Computed values

Calculations on Na2MgGeO4 [I-4, no. 82] with PBEsol yield a frequency of the most intense Raman mode above 50 cm⁻¹ of 734 cm⁻¹, a Raman scattering efficiency of the strongest peak above 50 cm⁻¹ of 70.8 10⁻⁹ per cm and steradian, a total Raman scattering efficiency above 50 cm⁻¹ (excluding LO modes) of 146.4 10⁻⁹ per cm and steradian, an area fraction of the most intense Raman band among all bands above 50 cm⁻¹ (excluding longitudinal modes) of 48 % and a maximum phonon frequency ω_max at the Gamma point (no NAC) of 734 cm⁻¹.
With anisotropic Eliashberg theory in PBEsol, we obtain for Zr2BeB3 [Pmm2] a critical temperature within the anisotropic Migdal–Eliashberg formalism of 0.0 K.
Calculations on KAuSn [P63/mmc, no. 194] with PBE yield an enthalpy of formation of -0.24 eV atom⁻¹.
With r²SCAN, we obtain for YNiSb2 [P4/nmm] an enthalpy of formation of -0.75 eV atom⁻¹.
With r2SCAN+U with independent particles and HSE06's gap, at long wavelengths, we obtain for chromium vanadate [I41md, no. 109] (gap: HSE06, wavelength: 589, thickness: 500) an index of refraction n(λ → ∞) at the independent-particle level of 3.05 and a Δn(ω→0) in the IPA of 0.264.
With PBEsol, we obtain for Ge4TeS3Se4 [P3m1] a calculated band gap of 0.00 eV.
With anisotropic Eliashberg theory in r2SCAN, we obtain for Pt3Ga [P4/mbm] an anisotropic Eliashberg Tc (r2SCAN) of 0.1 K.
With r2SCAN+U, we obtain for Lu4CuFe3O12 [P-1, no. 2] a mass per unit volume of 8.61 g cm⁻³ and a formation energy with respect to competing phases of 7 meV per atom.
Calculations on YGa2 [P6/mmm] (+1.2% biaxial strain in the (0001) plane) with PBEsol (remark: without LO-TO splitting) yield a highest Γ-point phonon frequency of 262 cm⁻¹.
Calculations on KPt [P63/mmc, no. 194] with r2SCAN+rVV10 yield a mass per unit volume of 6.44 g cm⁻³, a formation energy with respect to competing phases of 246 meV per atom, a cohesive energy Ec of 3.49 eV atom⁻¹ and a DOS at EF of 0.46 per eV per atom.
Calculations on LiCuGa2Te4 [I-4, no. 82] with PBEsol (remark: doubtful) yield a total (electronic + ionic) dielectric constant of 12.8.
With PBE, we obtain for NdTeBr [P4/nmm, no. 129] a mass per unit volume of 6.51 g cm⁻³ and a formation energy with respect to competing phases of 77 meV per atom.
Calculations on CsNiWCl6 [P-6m2, no. 187] with r2SCAN+U+rVV10 yield a mass per unit volume of 3.67 g cm⁻³ and a formation energy with respect to competing phases of 52 meV per atom.
Calculations on ZrTi2O6 [I-42d, no. 122] with r²SCAN yield a volume per atom of 11.2 Å^3/atom.
With a learned potential, quasi-harmonic to first order, on a structure that the potential relaxed and DFT didn't, we obtain for MgRhSn [F-43m] an average linear thermal expansion coefficient at room temperature (machine-learning potential) of 10.3 ×10⁻⁶ K⁻¹, an average coefficient of linear thermal expansion between 300 and 1000 K from a machine-learned interatomic potential of 10.8 ×10⁻⁶ K⁻¹, a MLIP-predicted mode-averaged Gruneisen parameter at room temperature of 1.56, a thermal pressure coefficient αK_T at room temperature (MLIP) of 3.09 MPa/K, a lattice thermal expansion coefficient (1/a)(da/dT) at room temperature with an ML potential of 10.3 ×10⁻⁶ K⁻¹ and a linear thermal expansivity parallel to b at room temperature (machine-learned force field) of 10.3 ×10⁻⁶ K⁻¹.
With r2SCAN with independent particles and HSE06's gap, at long wavelengths, we obtain for CdInBr3 [Pm-3m, no. 221] (gap: HSE06, wavelength: 589, thickness: 500) an index of refraction n(λ → ∞) at the independent-particle level of 2.10 and a Δn(ω→0) in the IPA of 0.000.
In experiments on Ga2O3 (R-3c) at ambient pressure, the bulk modulus is 220 GPa (powder, synchrotron X-ray diffraction in a diamond-anvil cell). Calculations on alpha-Ga2O3 [R-3c] (at 12 GPa) with PET-OMAD-S (machine-learned potential) yield a bulk modulus B0 of 265 GPa.
With r²SCAN, we obtain for SiCF2 [P3m1, no. 156] an enthalpy of formation of -1.44 eV atom⁻¹.
With a hybrid's calculation of manganese's light (HSE06 ΔSCF on r2SCAN+U's structure, scaled to measurement), we obtain for K2ZnSi2O6 [C2221, no. 20] a photon energy of Mn(II) emission of 2.30 eV.
In the lab, unstrained SnO2 (P42/mnm) shows a band gap of 3.62 eV (300 K). With HSE06@PBE, we obtain for rutile tin dioxide (+1% strain applied along the [001] axis) a calculated band gap of 2.65 eV.
With r2SCAN+SOC, we obtain for TaWN2(11-20) surface [P-6m2, no. 187] (film thickness 5.8 Å) a density of states N(E) averaged over approximately EF ± 0.2 eV of 0.537 states/eV per atom.
Calculations on Tl2InBr3 [Cmcm, no. 63] with r2SCAN+rVV10 yield a mass per unit volume of 6.54 g cm⁻³, a formation energy with respect to competing phases of 11 meV per atom and a cohesive energy Ec of 2.84 eV atom⁻¹.
Calculations on a 2D sheet of ordered GaTe0.5Se0.5 [P3m1, no. 156] (3L) with PET-MAD-S 1.6+D3(BJ) (machine-learned potential) yield an energy of cleavage of 0.30 J m-2.
Calculations on ordered Ge0.5Si0.5C [P-4m2, no. 115] (ε_biax = +2% in the (100) plane, all other strains zero) with PET-OMat-S+D3(BJ) (machine-learned potential) yield a strain energy Es of 13.49 meV per atom and an average of the two in-plane principal stresses (tension taken as positive) of 9.352 GPa.